composition & method & volume of the unit cell [Å³] \\
\hline
Al12Mg17 (γ, cI58, I-43m, 58 atoms per cell) & experiment & 1178 \\
CaZn2As2 (CaAl2Si2 type, P-3m1, Z = 1, X-ray diffraction) & experiment & 105.2 \\
ThS2 (Pnma, Z = 4, diffraction) & experiment & 267.1 \\
Cr2AlC (P63/mmc, 8 atoms per cell, powder XRD) & experiment & 91.08 \\
CsLaS2O8 (P21/c, 48 atoms per cell, diffraction) & experiment & 745.5 \\
Po (β (A10), R-3m, hexagonal axes, 3 atoms per cell) & experiment & 110.7 \\
LiSmAlF6 (P6322, Z = 2, diffraction) & experiment & 232.4 \\
Rb2O (anti-fluorite, Fm-3m, 12 atoms per cell, 298 K) & experiment & 308.2 \\
Fe3C (Pnma, 16 atoms per cell, 300 K, diffraction) & experiment & 155.2 \\
HC3SI2N (P21/c, 32 atoms per cell, 295 K, diffraction) & experiment & 707.8 \\
CeB6 (cubic, Pm-3m, Z = 1) & experiment & 70.94 \\
NbRuB (Pmma, Z = 6, X-ray diffraction) & experiment & 219 \\
Tl2Mo9Se11 (R-3, hexagonal axes, 132 atoms per cell, 293 K, diffraction) & experiment & 2913 \\
H12C6NClO2 (P212121, Z = 4, 173 K, diffraction) & experiment & 795.9 \\
Zr2Ga (CuAl2 type, I4/mcm, 12 atoms per cell) & experiment & 245.2 \\
CsLa2CuSe4 (Cmcm, Z = 4, 153 K, X-ray diffraction) & experiment & 954.7 \\
Zr9Ni11 (I4/m, 40 atoms per cell, diffraction) & experiment & 645.2 \\
Ga2Nd (AlB2 type, P6/mmm, Z = 1) & experiment & 67.42 \\
CdSnP2 (chalcopyrite, I-42d, Z = 4, 298 K) & experiment & 400.9 \\
Ca3Zn3(TeO6)2 (yafsoanite, Ia-3d, 160 atoms per cell) & experiment & 2016 \\
Co3B2O6 (Pnnm, 22 atoms per cell, diffraction) & experiment & 208.7 \\
K2NaH10IO10 (P-1, Z = 2, diffraction) & experiment & 498.6 \\
YbPt2 (MgCu2 type (C15), Fd-3m, 24 atoms per cell) & experiment & 429.7 \\
AlB2 (C32, P6/mmm, 3 atoms per cell) & experiment & 25.47 \\
RbH2PO4 (paraelectric tetragonal, I-42d, 32 atoms per cell, 150 K, 5 K above Curie temperature, neutron diffraction) & experiment & 417.4 \\
CrSi2 (P6422, 9 atoms per cell, diffraction) & experiment & 108.1 \\
TlCuS (P4/nmm, Z = 2, X-ray diffraction) & experiment & 124.9 \\
V2GeC (MAX phase, P63/mmc, 8 atoms per cell) & experiment & 95.48 \\
TiTe3O8 (winstanleyite, Ia-3, Z = 8) & experiment & 1318 \\
SiH11C5NO (R-3, hexagonal axes, Z = 18, 293 K, diffraction) & experiment & 3458 \\
CoS2 (Pa-3, Z = 4, 298 K, precision X-ray powder diffraction) & experiment & 169.5 \\
Ho (hcp, P63/mmc, 2 atoms per cell, 293 K) & experiment & 62.21 \\